Mg₃N₂ (P6₃/mmc), -2.25% biaxial strain in the (0001) plane by HSE12 -> theoretical direct band gap 3.039 eV, energy difference ΔE with respect to the unstrained lattice 12.65 meV/atom, average in-plane normal stress (+ tensile, − compressive) -7.617 GPa [experiment: unstrained Mg3N2 (Ia-3): band gap 2.8 eV]
CsPaH2F8 (P-3) by r2SCAN meta-GGA -> mean atomic volume 16.5 Å3/atom
Zr5Si4 (P41212) by r2SCAN meta-GGA -> mean force-constant self-term for Zr 187 N/m, mean force-constant self-term for Si 162 N/m
wolframite-type GaNbO₄, at 600 K by r2SCAN meta-GGA -> frequency ω at which the normalized cumulative κ_L reaches 50% 89 cm^-1, frequency ω at which the normalized cumulative κ_L reaches 90% 328 cm^-1
Pr₁₂Re₅C₁₅ (P-62m) by r2SCAN meta-GGA -> interband ε_2 at 3 eV 16, interband ε_2 at 5 eV 8.6
Zr2FeCoIr2Al2 (P-4m2) by r2SCAN meta-GGA -> plasma frequency 2.29 eV, v_F,rms 4.58 ×10⁵ m/s, interconnect figure of merit ρλ 44.2 ×10⁻¹⁶ Ω m², minimum plasma frequency 2.29 eV, largest intraband plasma frequency 2.31 eV, ρ × λ (best axis) 44.1 ×10⁻¹⁶ Ω m²
Cs₂KIn₃F₁₂ (R-3m) by r2SCAN meta-GGA -> pressure derivative of the band gap 29.9 meV/GPa, theoretical dE_g/d ln V -0.67 eV, theoretical rate of change of the minimum vertical gap with the natural logarithm of volume -0.81 eV, inverse volume compressibility 22.4 GPa
LaYO2(CN2) (P3m1) by r2SCAN meta-GGA (remark: signs depend on the cell's orientation) -> nonlinear optical coefficient d33 -1.56 pm/V, nonlinear optical coefficient d22 -0.91 pm/V, nonlinear optical coefficient d31 -0.57 pm/V